Simulation summary

* Pr2CuO4 in Cmce: r²SCAN (remark: 4f levels left out; 4f moments left out) computed dE_g^dir/d ln V -0.56 eV, logarithmic derivative of the magnetic moment with respect to volume 0.41, bulk modulus of elasticity 138 GPa [measured: Pr2CuO4 (I4/mmm): bulk modulus = 160 GPa (powder, 300 K, X-ray diffraction under pressure)]
* silicon monotelluride in Cmc2_1, orthorhombic: r²SCAN+rVV10 computed dE_g^dir/d ln V -1.83 eV, bulk modulus of elasticity 23.1 GPa
* Ag4 Cd1 S7 Si2 in Cc, monoclinic: r²SCAN computed dE_g^dir/d ln V -2.91 eV, bulk modulus of elasticity 50.8 GPa
* strontium chromium oxide (Sr3Cr2O8) in P1, triclinic: r²SCAN+U computed dE_g^dir/d ln V 0.27 eV, logarithmic derivative of the magnetic moment with respect to volume 0.17, bulk modulus of elasticity 84.9 GPa